Computed values

| Crystal | Symmetry | System | Theory | Average volume per atom [Å3/atom] | experimental value |
|---|---|---|---|---|---|
| rhombohedral BaNbP2 | R-3m, #166 | - | PET-OMAD-S (machine-learned potential) | 22 | - |
| Mg2PN3 | Cmc21 | -1% biaxial strain in the (100) plane | PBEsol | 11 | unstrained Mg2PN3 (Cmc21): volume 10.87 Å³/atom (diffraction) |
| Ca4In2N | I41/amd | - | r2SCAN | 25 | - |
| trigonal YTlGeI6 | P312, #149 | - | LDA | 39 | - |